First-principles data

When La2W3O12 [C2/c] is calculated with harmonic phonons in HSE06 (as a correction to r2SCAN's), the HSE06 vibrational entropy S_vib at 298 K is 382 J/(mol K), the isochoric phonon heat capacity at 298 K (harmonic, HSE06 hybrid functional) is 316 J/(mol K), the HSE06 ratio of the top to the bottom of the first phonon gap (1 if gapless) is 1.03, the highest Γ-point phonon frequency without LO-TO splitting (HSE06) is 987 cm^-1, the HSE06 most negative phonon frequency (0 if no imaginary modes) is 0 cm^-1 and the lowest ω_opt(Γ) from HSE06 (< 0 if imaginary) is 41 cm^-1. Experimentally, it has a standard entropy of 343 J/(mol K) and a highest zone-centre phonon of 950 cm⁻¹ (alpha, modulated scheelite-type, powder, 300 K, Raman scattering).

When LiZn5F12 [Cmmm] is calculated with r²SCAN, the formation energy relative to the convex hull is 0.0 meV/atom, the cohesion energy is 3.60 eV atom⁻¹, the total DOS at the Fermi energy is 0.30 per eV per atom, the unrenormalised electronic heat capacity coefficient is 12.8 mJ/(mol K²) and the mass density is 4.65 g/cc.

We ran PBEsol+DMFT on Pd3Ag2Sb [P2/m] (remark: doubtful: differences from other cells or methods may come from unequal k-meshes, smearings or other settings) and found that its electronic specific heat coefficient C_el/T is 7.446 mJ/(mol K²).

We ran r²SCAN on Pd5InP [P4/mmm] and found that its formation energy relative to the convex hull is 0.0 meV/atom, its cohesion energy is 4.36 eV atom⁻¹, its total DOS at the Fermi energy is 0.15 per eV per atom, its unrenormalised electronic heat capacity coefficient is 2.52 mJ/(mol K²) and its mass density is 10.37 g/cc.